First-principles data

Compound; Symmetry; System; Functional; Result; experimental value
calcium platinum germanide Ca3Pt3Ge; C2/m; -; r²SCAN; "per-atom electron population of the occupied Pt(5d) states 9.3; occupied Pt 5d band center relative to the Fermi level -3.13 eV; per-atom electron population of the occupied Ge(4s) states 1.6; occupied Ge 4s band center relative to the Fermi level -8.97 eV; per-atom electron population of the occupied Ge(4p) states 3.1; occupied Ge 4p band center relative to the Fermi level -3.74 eV"; -
FeCo2Al2; I4/mmm; -; r²SCAN; magnetization M 1.20 μB/atom; -
Zr-Ir-Zn compound Zr2Ir4Zn3; C2/m; -; r²SCAN; "free-carrier plasma energy without interband screening 3.39 eV; minimum unscreened ħω_p over polarizations 3.05 eV; lowest volume plasmon energy Ep 15.29 eV; total solar absorptance of an opaque surface 43 %; visible light transmission (VLT) through a 10 nm film 21 %; hyperbolic spectral bandwidth Δ(ħω) 0.00 eV"; -
LiSiB; F-43m; -; r²SCAN; ΔEf -0.18 eV atom⁻¹; -
1T-tantalum(IV) selenide; P-3m1; under uniaxial strain of -2% in the [1-100] direction; r2SCAN+D3(BJ); lowest zone-center optical phonon frequency (negative if imaginary) 151.7 1/cm; -
NaZnPSe4; I-4; -; r2SCAN+rVV10; "effective mass of holes in the a–b plane 1.8 m_0; effective hole mass along the crystallographic c axis 8.7 m_0"; -
orthorhombic zirconium(IV) molybdate; -; neutral Vac_O, 2a site (0, 0.72, 0.79), O-rich conditions; r²SCAN; formation energy 3.62 eV; -
C6H6S5; P21/c; -; r2SCAN+rVV10; atomic volume 12.9 A^3/atom; volume 13.61 Å³/atom (293 K, diffraction)
sodium actinium plutonium oxide Na2AcPuO6; P21/c; -; r²SCAN; Pu-site μ_spin magnitude (incl. SOC) 1.08 Bohr magnetons; -
Cr-Co-Ir compound CrCo2Ir; P4/mmm; -; r2SCAN+SOC; "MAE density 6.98 MJ/m³; magnetic anisotropy energy (MAE) 0.71 meV per magnetic atom; spin magnetization μ₀M 0.18 T"; -
yttrium aluminum carbide Y6Al2C; Fm-3m; (100) surface; r²SCAN; surface energy 1.08 J/m2; -
Cs2HgTaBr6; Pmmn; -; r2SCAN+rVV10; magnetization M 0.00 μB/atom; -
Sr11Si4O19; I-4m2; -; r²SCAN; ΔEf -3.14 eV atom⁻¹; -
titanium molybdenum carbide Ti2Mo2C3; C2/m; -; r²SCAN; lowest zone-center optical phonon frequency (negative if imaginary) 185.8 1/cm; -
barium scandium selenide BaScSe2; R-3m; -; r2SCAN+rVV10; "magnitude of the Sc quadrupole coupling constant 0.466 MHz; highest zero-field quadrupole resonance frequency of the Sc nuclei 0.100 MHz; EFG Vzz (Se) -1.62 ×10²¹ V/m²; selenium electric field gradient (EFG) asymmetry parameter 0.00"; -
calcium ruthenium boride Ca2Ru3B5; C2; -; the RPA on formation and cohesion (on r2SCAN's orbitals); "cohesive energy E_coh from ACFDT-RPA 5.43 eV atom⁻¹; RPA-calculated E_form -0.35 eV atom⁻¹"; -